First-principles data

We ran r2SCAN on U5BC2 (#166) and found that its magnetic moment per atom is 0.00 μB per atom.
When a 2D sheet of FeTaSe4 is calculated with r2SCAN, the calculated energy band gap is 0.00 eV.
We ran PBE on GdAu2Si2 (#139) and found that its ρ_calc is 10.66 g cm⁻³, its energy relative to competing phases is -40 meV/atom, its energy of cohesion is 4.37 eV/atom and its density of states at the Fermi level is 0.32 per eV per atom.
We ran PBEsol+D3 on CaC2-I (I4/mmm) and found that its average volume per atom is 15.4 Å^3/atom. Experimentally, CaC2 (P-1) has a volume of 16.32 Å³/atom (diffraction).
We ran DD-RSH-CAM with spin-orbit coupling on Ga2GeSe2 (P3m1) and found that its calculated DD-RSH-CAM direct–fundamental gap difference Eg,dir − Eg is 0.00 eV.
We ran HSE06 on BiI2Br (#71) and found that its calculated minimum direct band gap is 1.71 eV.
When ScGe2SbTe5 (#156) is calculated with PBEsol0, the calculated smallest direct gap is 1.274 eV.
We ran PBE on LaBN2 (#166) and found that its ρ_calc is 4.36 g cm⁻³, its energy relative to competing phases is 76 meV/atom and its energy of cohesion is 6.53 eV/atom.
We ran PBE on Ca2ScRh3 (#166) and found that its ρ_calc is 6.15 g cm⁻³, its energy relative to competing phases is 58 meV/atom, its energy of cohesion is 4.71 eV/atom and its density of states at the Fermi level is 0.74 per eV per atom.
When PdAs6H12O4 (#12) is calculated with r²SCAN+rVV10, the directional harmonic mean hole mass ⟨1/mh*⟩⁻¹ is 1.597 m₀.
When Ba2BiO (#140) is calculated with PBE, the ρ_calc is 6.11 g cm⁻³, the energy relative to competing phases is -69 meV/atom, the energy of cohesion is 4.14 eV/atom and the density of states at the Fermi level is 0.15 per eV per atom.
When orthorhombic calcium hafnate (#62) is calculated with r2SCAN, the magnetic moment per atom is 0.00 μB per atom.
When KSbO2 (#15) is calculated with r2SCAN, the average volume per atom is 18.8 Å^3/atom.
We ran LDA on ordered PbSe0.2Te0.8 (#166) (remark: doubtful) and found that its CBM effective mass is 0.11 m₀.
When sodium peroxide (Na2O2) (#189) is calculated with HSE06, the magnetic moment per atom is 0.00 μB per atom.
When Tl2SiF6 (Fm-3m) is calculated with r²SCAN+rVV10, the shear elastic modulus is 7 GPa and the Young's modulus is 18 GPa.